composition	unit cell volume (measured)
Bi (A7, R-3m, 6 atoms per cell, hexagonal axes)	211.3 Å³, or 35.22 Å³ per atom
ErIO (P4/nmm, 6 atoms per cell)	139.6 Å³, or 23.27 Å³ per atom
C10H8Br2Fe (P21, Z = 2, 100 K, diffraction)	484.5 Å³, or 11.53 Å³ per atom
V3Sb (Pm-3n, Z = 2, diffraction)	117.6 Å³, or 14.71 Å³ per atom
Rb3CO3F (R-3c, hexagonal axes, 48 atoms per cell, diffraction)	908.3 Å³, or 18.92 Å³ per atom
RbC10 (Im-3, 132 atoms per cell, diffraction)	1537 Å³, or 11.64 Å³ per atom
CsLiF2 (C2/c, 32 atoms per cell, diffraction)	572.2 Å³, or 17.88 Å³ per atom
ScFe4Si2 (ZrFe4Si2 type, P42/mnm, 14 atoms per cell, X-ray diffraction)	183.2 Å³, or 13.09 Å³ per atom
La(NiP)2 (I4/mmm, 10 atoms per cell, room-temperature powder XRD)	155.5 Å³, or 15.55 Å³ per atom
Li2InAg (F-43m, 16 atoms per cell, diffraction)	283.9 Å³, or 17.74 Å³ per atom
CuH2Pb2I2BrO2 (I41/acd, 160 atoms per cell, 298 K, diffraction)	3454 Å³, or 21.59 Å³ per atom
H2C2N (Pna21, 40 atoms per cell, 235 K, diffraction)	418.2 Å³, or 10.45 Å³ per atom
Dy4GaSbS9 (Aea2, 120 atoms per cell, 293 K, diffraction)	2608 Å³, or 21.73 Å³ per atom
NiFe2O4 (inverse spinel, Fd-3m, 56 atoms per cell)	578 Å³, or 10.32 Å³ per atom
MnV2O4 (cubic spinel, Fd-3m, 56 atoms per cell, 298 K)	618.9 Å³, or 11.05 Å³ per atom
K3NbS4O16 (Pnma, 96 atoms per cell, diffraction)	1501 Å³, or 15.63 Å³ per atom